CoP2O7 (P2_1) was studied in r2SCAN+U, where its average Bader volume per P atom equals 2.8 Å3. Cs4Ca4AsPSb2 (Aem2) (at 3 GPa) was studied in PBE0, where its theoretical E_g equals 3.05 eV. Within rev-vdW-DF2, BaSrCl4 (R-3m) is found to have a bulk modulus B_0 of 34 GPa. Within AMSET without the carriers' screening of phonons (r2SCAN's bands fitted to HSE06's, with spin-orbit coupling), Cs2PdC2 (P-3m1) (temperature: 600, bands: hse06, carriers: electrons, doping: 19) is found to have a Seebeck coefficient calculated with AMSET at 600 K and an electron concentration of 10¹⁹ cm⁻³ of -448 μV K⁻¹, an AMSET power factor at 600 K and optimal electron doping of 6.8 μW/(cm K²), an n-type PF_max at 600 K (AMSET, best axis) of 15.7 μW/(cm K²), an AMSET peak σS² along the most favourable axis divided by σS² along the least favourable axis at equal n-type doping and 600 K of 6.5 and a zT_max (n-type, 600 K, assumed κ_lat) of 0.31. Y18Cu6TiSi5S42 (R3) was studied in HSEsol, where its theoretical E_g equals 2.51 eV. Within r2SCAN, Rb2Nb3F9(001) (C2/m) is found to have an E_vac − E_VBM of 3.90 eV. VRuRh4 (Cmmm) was studied in r2SCAN, where its interband imaginary permittivity ε″ at 3 eV equals 20 and its interband imaginary permittivity ε″ at 5 eV equals 5.3. Within r2SCAN+rVV10, NaY2PaSe6 (R3) is found to have an average Bader volume per Na atom of 9.7 Å3, an average Bader volume per Y atom of 15.6 Å3, an average Bader volume per Pa atom of 20.0 Å3 and an average Bader volume per Se atom of 37.7 Å3. Within HSE06, Nb2RuSi2 (P4/mbm) is found to have a theoretical E_g of 0.00 eV. Sr8Ni (Fm-3m) was studied in r2SCAN, where its density equals 2.81 g/cm^3, its cohesion energy equals 2.11 eV atom⁻¹ and its density of states at the Fermi level equals 0.65 per eV per atom. monazite lanthanum phosphate was studied in PBE+D3, where its E_f equals -3.09 eV atom⁻¹. As measured, it has a formation enthalpy of -1994 kJ/mol (powder, 298 K, oxide melt solution calorimetry). F(S) in Ge2S3 (Pnma) (Wyckoff position 4c at (0.03, 0.25, 0.4), growth conditions giving the defect its lowest formation energy) was studied in r2SCAN+rVV10 with HSE06 band edges (remark: further charges may be stable), where its energy of formation for net charge +1 with the electron chemical potential at the VBM equals -0.21 eV and its energy of formation for net charge -1 with the electron chemical potential at the VBM equals 1.79 eV. Within r2SCAN+rVV10, C4H14Br4N2Sn (P2_1/c) is found to have a theoretical smallest direct band-gap energy E_g,dir of 3.09 eV and a theoretical energy gap including spin-orbit interaction of 2.95 eV. PbMgSe2 (P4/mmm) was studied in LDA (remark: doubtful: it includes the strain energy of another functional's geometry), where its E_f equals -0.77 eV atom⁻¹. Within r2SCAN, Ba2SrAl2Si2 (Immm) is found to have a zz component of the Ba electric-field-gradient tensor in its principal axis system of -1.97 ×10²¹ V/m², a Ba-site field-gradient asymmetry parameter of 0.40, a magnitude of the Ba quadrupole coupling constant of 11.2 MHz, a highest nuclear quadrupole resonance frequency of barium of 5.76 MHz, a zz component of the Sr electric-field-gradient tensor in its principal axis system of -2.56 ×10²¹ V/m² and a Sr-site field-gradient asymmetry parameter of 0.98. Na6H5Cl (C2/m) was studied in r2SCAN, where its electron effective mass for density of states calculations equals 1.1 m_0, its electron effective density of states (Nc) at room temperature equals 2.7e+19 per cm³, its energy distance from the lowest conduction band to the next equals 0.54 eV, its effective mass of a hole (m*_h) equals 2.4 m_0, its m_h* (DOS) equals 5.3 m_0 and its valence-band effective DOS at room temperature equals 3e+20 per cm³. PbCoMnF6 (R3) was studied in HSE06, where its maximum local magnetic moment equals 4.23 Bohr magnetons, its magnetization equals 0.17 T and its energy of the lowest non-ferromagnetic order relative to the ferromagnetic state equals -33 meV per magnetic atom. Ca2MgIn5 (I4/mmm) was studied in r2SCAN, where its magnitude of the Mg quadrupole coupling constant equals 0.675 MHz and its highest nuclear quadrupole resonance frequency of magnesium equals 0.203 MHz. Within HSE06, v(O) in a-In2O3 (mean value for the sites sampled) (remark: this method failed its lab check; a learned potential made the glass; often metastable) is found to have a (2+/0) charge transition level above the VBM of 2.74 eV and a (2+/0) charge transition level below the CBM of -0.57 eV. KYTe2 (R-3m) was studied in r2SCAN+rVV10, where its average on-site harmonic force constant for potassium equals 32 N/m, its average on-site harmonic force constant for yttrium equals 96 N/m and its average on-site harmonic force constant for tellurium equals 77 N/m. Within r2SCAN+U, VF3 (vanadium(III) fluoride) (P2_1/c) is found to have an electron effective mass for density of states calculations of 8.6 m_0, an electron effective density of states (Nc) at room temperature of 6.3e+20 per cm³, an E(next same-spin CB) − E(lowest CB) of 0.00 eV, an energy separation to the opposite-spin conduction band minimum of 1.26 eV, an effective mass of a hole (m*_h) of 9.1 m_0 and a m_h* (DOS) of 6.6 m_0. Within r2SCAN, BaMnN2 (Cmce) is found to have a Ba 5d contribution to N(E_F) in states per eV per Ba atom of 0.11, a Mn 3d contribution to N(E_F) in states per eV per Mn atom of 0.60 and a N 2p contribution to N(E_F) in states per eV per N atom of 0.23. CsCd2 (Imma) was studied in PBEsol, where its bulk modulus B_0 equals 15 GPa. Within r2SCAN, LaMg2Cu2Ge2 (R-3m) is found to have a plasma energy ħω_p of 3.70 eV, an rms electron group velocity at E_F of 6.62 ×10⁵ m/s, an electrical resistivity times electron MFP of 24.6 ×10⁻¹⁶ Ω m², a minimum plasma frequency of 3.66 eV, a maximum plasma energy ħω_p of 3.79 eV and a best-axis ρλ of 23.6 ×10⁻¹⁶ Ω m².